Values from experiment

- PrBr3 (hexagonal, P63/m, Z = 2): unit cell volume (experimental) 237.9 Å³, or 29.74 Å³ per atom
- Ba2Tb2Co4O11 (Pmmm, Z = 1, diffraction): unit cell volume (experimental) 227.1 Å³, or 11.95 Å³ per atom
- CsBr (CsCl type, Pm-3m, Z = 1, powder, 301 K, X-ray diffraction): unit cell volume (experimental) 79.23 Å³, or 39.61 Å³ per atom
- MgCo2 (MgZn2 type (C14), P63/mmc, Z = 4): unit cell volume (experimental) 162 Å³, or 13.50 Å³ per atom
- Bi4Te3 (pilsenite, R-3m, hexagonal axes, Z = 3, X-ray diffraction): unit cell volume (experimental) 718 Å³, or 34.19 Å³ per atom
- KAl3(OH)6(SO4)2 (alunite, R-3m, hexagonal axes, 78 atoms per cell): unit cell volume (experimental) 735 Å³, or 9.42 Å³ per atom
- Yb2CdSe4 (Fd-3m, 56 atoms per cell, experimental value from ICSD): unit cell volume (experimental) 1532 Å³, or 27.36 Å³ per atom
- Ti2SnC (MAX phase, P63/mmc, 8 atoms per cell): unit cell volume (experimental) 118.2 Å³, or 14.78 Å³ per atom